Q: What does r²SCAN+rVV10 give for the BaMg5Bi4(0001) surface in P-3m1, #164?
A: The E_vac − E_VBM is 4.19 eV.

Q: What does DFT (r2SCAN) give for Ca4ScIn5 in P4/mmm?
A: The worst-axis ρ0λ is 22.3 ×10⁻¹⁶ Ω m².

Q: What does r²SCAN+U give for MnInF3 in Pm-3m, #221?
A: The pressure coefficient of the band gap dE_g/dP is -48.1 meV/GPa, the computed hydrostatic deformation potential of the gap (dE_g/dlnV) is 3.53 eV, the d(log moment)/d(log volume) is 0.07 and the bulk modulus is 73.5 GPa.

Q: What does DFT (r2SCAN) give for MnFe6Ge6 in Immm?
A: The saturation magnetic polarisation Js is 1.13 T and the spin polarisation P(EF) is -12 %.

Task: estimate the DFT (r2SCAN) result for ordered Sr0.5Ca0.5Au2Sn in R-3m, #166.
Answer: gold 5d occupation number per atom 9.8, centroid of the occupied Au 5d PDOS (EF = 0) -4.56 eV, tin 5s occupation number per atom 1.7, centroid of the occupied Sn 5s PDOS (EF = 0) -7.18 eV, tin 5p occupation number per atom 3.2 and centroid of the occupied Sn 5p PDOS (EF = 0) -3.04 eV

Task: estimate the r²SCAN+rVV10 with HSE06 band edges result for ZrSeS on Mo0.25W0.75Se2 (remark: this method failed a lab check: barrier for holes).
Answer: Ev(bottom layer) - Ev(top layer) 0.851 eV

Task: estimate the DFT (r2SCAN) result for the Li2CaO(110) surface in P4/nmm, #129.
Answer: work function 2.41 eV

Q: What does DFT (r2SCAN) give for MnCo3Al4 in P4/mmm, #123?
A: The local magnetic moment on Mn is 2.78 μ_B.

Q: What does DFT (PBEsol) give for HfMo2O in Cmmm?
A: The lowest zone-centre optic mode frequency (negative when imaginary) is -92.01 cm-1.

Task: estimate the DFT (r2SCAN) result for the (101) surface of V3Cr2Ga in P4/mmm (ending in 0.5 Cr (out of VCr) over VCr0.5 (out of VCr) and VGa).
Answer: perpendicular relaxation of the outermost chromium atoms away from the slab's central plane -0.12 Å

Task: estimate the the study of a defect (r²SCAN+rVV10, against HSE06's band edges, with one trapped carrier's self-interaction removed) result for a phosphorus-on-sulfur substitution (PS) in CdBeS2 in Pna21, #33.
Answer: E_f(defect) at EF = (EV + EC)/2 for the most favorable chemical potentials 1.06 eV

Q: What does hybrid DFT (HSE06) give for LaMnPtGe2 in I-4m2, #119 (-2% isotropic strain within the (001) plane)?
A: The electronic DOS in a window of about ±0.4 eV centered on the Fermi energy is 0.245 states/eV per atom and the max. atomic spin moment ms is 4.141 μ_B.

Task: estimate the r²SCAN+U result for the AgNi(CO3)2(11-1) surface in C2/c, #15 (terminated by O over O and Ag).
Answer: offset of occupied surface levels above the VB edge 0.18 eV and directionally averaged tensile surface stress 1.0 N/m

In the lab, U(BH4)4 (P41212) shows a density of 2.67 g/cm³.
Q: What does r²SCAN+rVV10 give for U(BH4)4 in Cmcm, #63?
A: The ΔE_hull is 7 meV atom⁻¹, the crystal binding energy relative to isolated atoms is 3.45 eV per atom, the volumetric mass density is 2.77 g/cm^3 and the formation energy per atom including spin-orbit coupling is -0.184 eV per atom.

Task: estimate the DFT (r2SCAN) result for Sr3Au4Al2 in C2/m.
Answer: reflection dip wavelength λ_dip 490 nm and reflectance R(λ_dip) 51 %

Q: What does r²SCAN+rVV10 give for protactinium(V) fluoride in I4/m, #87?
A: The energy distance from the lowest conduction band to the next is 0.33 eV, the valence-band hole effective mass is 5.3 m0, the DOS effective mass m*_DOS (holes) is 8.2 m0, the Nv at 300 K is 5.8e+20 cm^-3 and the energy separation between the two highest valence bands is 0.00 eV.

Task: estimate the r²SCAN+U+rVV10 result for Cs4Mn3Cl10 in I4/mmm, #139.
Answer: ΔE_hull 2 meV atom⁻¹ and volumetric mass density 3.62 g/cm^3

Task: estimate the DFT (r2SCAN) result for copper zinc tin sulphide in Pmn21, #31 (evaluated at temperature T = 300 K).
Answer: lattice thermal conductivity along the a axis within a single 100 nm grain 4.0 W m⁻¹ K⁻¹, b-axis κph within one 100 nm crystallite 3.1 W m⁻¹ K⁻¹ and κL along c in a single 100 nm grain 3.8 W m⁻¹ K⁻¹

Q: What does DFT (PBEsol) give for RbAlP in C2/m, #12 (remark: doubtful)?
A: The static εr is 12.4.

Q: What does DFT (r2SCAN) give for Li3Pm2DySe6 in C2/m, #12?
A: The electron effective mass is 0.45 m0.

Q: What does hybrid DFT (HSE06) give for LaRuAsO in P4/nmm?
A: The computed band-gap energy is 0.00 eV.

Q: What does DFT (r2SCAN) give for Rh3In3Ga in R-3m?
A: The rhodium 4d density of states at the Fermi energy per eV per rhodium atom is 0.87, the indium 5s density of states at the Fermi energy per eV per indium atom is 0.035, the indium 5p density of states at the Fermi energy per eV per indium atom is 0.25, the gallium 4s density of states at the Fermi energy per eV per gallium atom is 0.047 and the gallium 4p density of states at the Fermi energy per eV per gallium atom is 0.27.

In the lab, CdSe (F-43m) shows an electron mass of 0.119 m_e (film, doped, 10.5 nm, 4.2 K, cyclotron resonance).
Q: What does SCAN give for zinc-blende cadmium(II) selenide in F-43m, #216 (+0.8% isotropic strain within the (110) plane)?
A: The electron effective mass is 0.09 m0.

Task: estimate the r²SCAN+rVV10 result for K2In2BiAs in P4mm, #99.
Answer: total magnetic moment per atom 0.00 μB/atom